r²SCAN shifted to the HSE06 gap predicts that Rb2Sn2O3 (space group R-3m) has a refractive index in the long-wavelength limit of 2.09, an ε_inf of 4.36, a refractive index at 589 nm of 2.31, a birefringence in the long-wavelength limit of 0.141, an optical anisotropy Δn (589 nm) of 0.253 and a photon energy at which the direct absorption coefficient reaches 1 μm⁻¹ of 1.76 eV.
PET-OMAD-S (machine-learned potential) predicts that a neutral missing Y atom (V_Y) in intermetallic SrMg₉Y₂ (space group R3̄m) (48-atom cell, from the pure elements) has a formation energy E_f of 1.7 eV.
r²SCAN+rVV10 with HSE06 band edges gives Pmmn Cu3Ge(100) on P212121 Ag2SiO3(010) (remark: this method failed a lab check: a barrier's change between two metals on one substrate) a barrier height Φ_Bn of 0.20 eV and a barrier height Φ_Bp of 1.82 eV.
r2SCAN meta-GGA gives BaPd2AgIn4 (space group R-3m) a spectral position of the reflectivity minimum of 460 nm and a reflectance at the dip minimum of 42 %.
r²SCAN+rVV10 gives palladium ruthenium bromide (PdRuBr₆) (space group C2/m) a [101]-direction electron mass of 1.3 m₀, a [101̄]-direction electron mass of 3.2 m₀ and an electron m* (∥ b) of 24 m₀.
BEEF-vdW predicts that Hg₂SeTe₃Zn₂ (space group Cm) has a volume per atom of 33 Å³ per atom.
As measured, F2Sr (Fm-3m) has a formation enthalpy of -1216.3 kJ/mol (298 K). HSE06 hybrid DFT predicts that cubic F₂Sr has a ΔE_f of -4.1 eV/atom.
HISS predicts that niobium tungsten aluminum boride (Nb₃WAl₂B₂) (space group P3m1) has a volume per atom of 15 Å³ per atom.
r2SCAN meta-GGA predicts that intermetallic LaMg₂Ni (space group Cmcm) has a C11 of 60.2 GPa, a C12 of 42.9 GPa, a C13 of 55.0 GPa, a C22 of 95.6 GPa, a C23 of 27.9 GPa and a C33 of 73.1 GPa.
HLE16 gives K₂LiNaO₄Pb (space group Cm) an electron effective mass of 0.79 m₀.
r²SCAN+rVV10 predicts that Ge₄SeTe₃ (space group R3̄m) has a theoretical density of 5.71 g/cc, a ΔE vs. competing phases of 10 meV per atom and an atomization energy per atom of 3.41 eV/atom.
DD-r²SCANH predicts that silver aluminum oxide (AgAlO₂) (space group I4̄2d) has a calculated minimum direct band gap of 3.410 eV.
r²SCAN-L gives a neutral Mg-on-La antisite defect (Mg_La) in intermetallic MgLaSn₆ (space group P4/mmm) (32-atom cell, from the pure elements) (remark: doubtful: it includes the strain energy of another functional's geometry) a formation energy E_f of 3.0 eV.
PBEsol + SOC predicts that intermetallic ScZnSn (space group P6₃/mmc) has a plasma frequency along the a axis of 2.6 eV and an ω_p (E ∥ c) of 2.6 eV.
HSE06 hybrid DFT predicts that C₆H₄N₂O₅ (space group P2₁2₁2₁) has a calculated smallest direct gap of 3.13 eV and a calculated band gap including spin-orbit coupling of 3.13 eV.
PET-MAD-S 1.6 (machine-learned potential) gives K3Ca2F7 (space group I4/mmm) an isotropic shear modulus μ (Hill approximation) of 25.02 GPa, a Hill Young's modulus E_H of 63.70 GPa, a stiffness matrix element C11 of 112.4 GPa, a stiffness matrix element C12 of 12.75 GPa, a stiffness matrix element C13 of 17.41 GPa and a stiffness matrix element C33 of 101.5 GPa.
r2SCAN meta-GGA predicts that niobium manganese silicide (Nb₂MnSi₂) (space group P4/mbm) has an average volume of niobium atoms by Bader partitioning of 14.7 Å³, an average volume of manganese atoms by Bader partitioning of 13.1 Å³ and an average volume of silicon atoms by Bader partitioning of 16.2 Å³.
r2SCAN meta-GGA gives CaO₆Si₂Zn clinopyroxene (at 600 K) a lattice thermal conductivity along the a axis within a single 100 nm grain of 2.1 W/mK, a phonon thermal conductivity in the b direction inside one 100 nm grain of 1.9 W/mK and a c-axis lattice thermal conductivity of a single 100 nm grain of 4.2 W/mK.
HSE06 hybrid DFT gives C₁₃H₁₁ClN₂O₇ (space group P1̄) a calculated smallest direct gap of 3.77 eV and a calculated band gap including spin-orbit coupling of 3.72 eV.
Boltzmann equation in PET-MAD, on a structure that the potential relaxed and DFT didn't predicts that MgCd2As2 (space group Ibca) (temperature: 300) has an average lattice thermal conductivity at 300 K from the Boltzmann transport equation with a machine-learned potential of 0.63 W/mK, a largest eigenvalue of the κ_l tensor at 300 K (MLIP + BTE) of 0.68 W/mK, a Boltzmann-transport lattice thermal conductivity κ_l along the poorest-conducting direction at 300 K from a machine-learned force field of 0.56 W/mK, a κ_L anisotropy (max/min) at 300 K from the phonon BTE with an ML potential of 1.22, an average lattice thermal conductivity without isotope scattering at 300 K from the Boltzmann transport equation with a machine-learned interatomic potential of 0.64 W/mK and a mean relative phonon linewidth at 300 K (BTE, machine-learning potential) of 6.50 %.
Measurements on Cu3S3Sb (P21/c) find a formation enthalpy of -189.3 kJ/mol (powder, 298 K, EMF with solid electrolyte). r2SCAN meta-GGA predicts that skinnerite (Cu₃S₃Sb) has a ΔE_f of -0.3 eV/atom.
HSE06 hybrid DFT predicts that chalcopyrite As₂CdSi has a volume per atom of 24 Å³ per atom.
r2SCAN meta-GGA gives intermetallic La₄Co₅Ru (space group P1̄) a bulk modulus of 67 GPa.
r²SCAN+rVV10 predicts that NaF(100) on a hexagonal CdSe(101̄0) substrate, lattice match 2 has an ideal work of separation (W_sep) of 0.269 J/m², a shortest film–substrate distance of 2.41 Å and an interface dipole Δ of -1.67 eV.